DFT results

With HSE06+D3(BJ), we obtain for orthorhombic F$_{2}$OV (space group Imm2) (AFM ↑↓↑↓) a net magnetization of 0.00 μB per atom. Calculations on orthorhombic Ba$_{2}$GeSe (space group Cmcm) with r2SCAN+rVV10 yield a net magnetization of 0.00 μB per atom. With r²SCAN, we obtain for orthorhombic Sr$_{12}$MgAg$_{5}$ intermetallic (space group Immm) a net magnetization of 0.06 μB per atom. Calculations on CrSeI (space group Cmcm) with r2SCAN+rVV10 yield a net magnetization of 1.00 μB per atom. Calculations on cubic FeCo$_{2}$Ga intermetallic (space group Fm$\bar{3}$m) (under uniaxial strain of +1.5% in the [111] direction, other dimensions fixed) with r²SCAN yield a net magnetization of 1.30 μB per atom. Experiment gives unstrained FeCo2Ga (Fm-3m) a saturation moment per atom of 1.26 μB. With r2SCAN+rVV10, we obtain for rhombohedral Rb$_{3}$BiPu$_{3}$S$_{8}$ (rubidium bismuth plutonium sulfide) (space group R$\bar{3}$m) a net magnetization of 0.93 μB per atom. With r²SCAN, we obtain for TiCu3Si3 (space group P-1) a net magnetization of 0.00 μB per atom. Calculations on Fe3Rh5Si2 (space group R-3m) with r²SCAN yield a net magnetization of 0.00 μB per atom. Calculations on monoclinic KO$_{5}$PPu (space group C2/c) with r2SCAN+U yield a net magnetization of 0.50 μB per atom. Calculations on Y2ScSi2 (space group Immm) with r²SCAN yield a net magnetization of 0.00 μB per atom. With r²SCAN, we obtain for orthorhombic LaMn$_{2}$C$_{2}$ (lanthanum manganese carbide) (space group Fddd) a net magnetization of 0.00 μB per atom. Calculations on monoclinic B$_{2}$ClO$_{4}$Pr (space group P2$_{1}$) with r2SCAN+rVV10 (remark: 4f moments left out) yield a net magnetization of 0.00 μB per atom.